Simulation summary

Compound, Space group, System, Theory, Remark, Result, experimental value
monoclinic Bi2O13P4, "C2/c, #15", -, DFT-r2SCAN, -, average volume per atom 14 Å³/atom, volume 13.81 Å³/atom (diffraction)
Pd4Ag3, I4/mmm, -, DFT-r2SCAN, -, average partial charge on palladium by Bader partitioning -0.08 e; average partial charge on silver by Bader partitioning 0.10 e, -
monoclinic H6LiN3Sn, "P2_1/c, #14", -, r2SCAN+rVV10, -, electric field gradient Vzz at Li 0.21 ×10²¹ V/m²; electric field gradient asymmetry η at the lithium nucleus 0.68; Li quadrupolar coupling constant CQ (absolute value) 0.199 MHz; highest-frequency Li NQR line 0.107 MHz; electric field gradient Vzz at Sn -30.0 ×10²¹ V/m²; electric field gradient asymmetry η at the tin nucleus 0.09, -
Ba2MgAsP, Cmc21, -, r2SCAN+rVV10, -, B/G ratio 1.64; longitudinal acoustic velocity 4.13 km s⁻¹; shear wave velocity 2.39 km s⁻¹; average speed of sound 2.66 km s⁻¹; Debye temperature 251 K; amorphous limit of the lattice thermal conductivity 0.50 W/mK, -
rhombohedral C2Na2O6Sr, "R-3, #148", -, DFT-r2SCAN, -, energy above the hull (EAH) 37 meV/atom; crystal binding energy relative to isolated atoms 5.40 eV/atom; density 2.98 g/cm³, -
KH, Fm-3m, at 300 K, DFT-r2SCAN, -, wavenumber below which vibrational modes carry 50% of the heat current 79 1/cm; wavenumber below which vibrational modes carry 90% of the heat current 115 1/cm, -
cubic F4Ge, "I-43m, #217", at 6 GPa, PET-OMat-S+D3(BJ) (machine-learned potential), -, lowest optical phonon frequency at Γ (imaginary shown as negative) 147.5 1/cm, -
trigonal ordered Mg0.5Zn0.5Te, "P3m1, #156", -, r2SCAN+rVV10, -, electric field gradient Vzz at Mg 0.013 ×10²¹ V/m²; electric field gradient asymmetry η at the magnesium nucleus 0.00; Mg quadrupolar coupling constant CQ (absolute value) 0.063 MHz; highest-frequency Mg NQR line 0.019 MHz; electric field gradient Vzz at Zn -0.37 ×10²¹ V/m²; electric field gradient asymmetry η at the zinc nucleus 0.00, -
monoclinic FMoO4Sm, "P2_1/c, #14", "(10-2)-oriented surface, outermost layer O, subsurface F and 2 O, from the bulk band edges", DFT-r2SCAN, 4f levels left out, VBM depth below vacuum 8.1 eV, -
CuAu-ordered Ga0.5Al0.5As, -, arsenic on the aluminum site (As_Al), DFT-HSE06, -, emission linewidth at room temperature for hole capture by the 0 charge state 0.21 eV, -
ZnMnSnO4, P4122, -, r2SCAN+U, -, bulk modulus K 154 GPa, -
PbSiF6, P2/c, -, r2SCAN+rVV10, -, heat of formation -3.2 eV/atom, -
monoclinic AgHg2InSe4, "Cm, #8", -, r2SCAN+rVV10, -, D(EF) with spin-orbit interaction 0.006 per eV per atom, -
orthorhombic B3LaMgO7, "Cmme, #67", -, DFT-r2SCAN, -, energy separation ΔE to the next valence band 0.00 eV, -
tetragonal ordered CaPt2In0.5Ga1.5, "P-4m2, #115", -, DFT-r2SCAN, -, volume-normalized absorption cross section of a small nanosphere in water (400–700 nm) 26 μm²/μm³; volume-normalized absorption cross section of a small nanosphere in water (700–1350 nm) 4.7 μm²/μm³, -
orthorhombic SnSr2, "Pnma, #62", "indium atom occupying a tin lattice site (In_Sn), in the growth that favours it most", r2SCAN with HSE06 band edges, -, defect formation energy at mid-gap 0.15 eV, -
Rb2(O2)Br, C2/m, -, r2SCAN+rVV10, -, heat of formation -1.4 eV/atom, -
tetragonal LaPPt, "I4_1md, #109", -, DFT-r2SCAN, -, bare Drude plasma energy 2.52 eV; unscreened plasma energy (minimum over polarisation directions) 1.91 eV; ħω of the lowest plasmon 14.00 eV; solar absorptance αs (opaque) 56 %; visible light transmission (VLT) through a 10 nm film 35 %; spectral width of the indefinite-permittivity range 0.00 eV, -
Co3GaAl2, P4/mmm, -, DFT-r2SCAN, -, "frequency-pressure slope of the highest phonon mode 3.8 cm-1/GPa; mode gamma of the highest-energy phonon 1.57; lowest mode Grüneisen parameter γi, excluding modes below 50 cm-1 1.5; bulk modulus 174 GPa", -
tetragonal ScW, "P4/nmm, #129", "(101)-oriented surface, 11.8 Å film", r2SCAN+SOC, -, electronic density of states near the Fermi level (within about 0.2 eV) 1.125 states/eV per atom, -
tetragonal AlGa6Y, "P4/mmm, #123", -, DFT-r2SCAN, -, unscreened plasma frequency 6.50 eV; √⟨v_F²⟩ 8.97 ×10⁵ m/s; ρλ 11.2 ×10⁻¹⁶ Ω m²; minimum plasma energy ħω_p 6.26 eV; maximum Drude plasma frequency 6.94 eV; resistivity scaling figure of merit ρλ for the best axis 9.85 ×10⁻¹⁶ Ω m², -
monoclinic MoTa2Te6, "C2/m, #12", -, r2SCAN+D4, -, layer exfoliation energy 19.03 meV Å⁻², -
Zn3P2S8, P-4n2, holes, r2SCAN + SOC, -, maximum PF/τ at room temperature 4.3 ×10¹⁰ W/(m K² s); maximum PF/τ at 600 K 10 ×10¹⁰ W/(m K² s); maximum PF/τ at 900 K 14 ×10¹⁰ W/(m K² s), -
Y0.4O0.6 glass, -, "nickel interstitial (Ni_i), mean over sites, Fermi level at the valence band's top, against fcc Ni", DFT-r2SCAN, the same calculation in HSE06 failed its lab check; a learned potential made the glass, formation energy of the +3 charge state -2.95 eV; formation energy of the +2 charge state -2.54 eV; formation energy of the +1 charge state -0.77 eV; formation energy of the 0 charge state 1.81 eV, -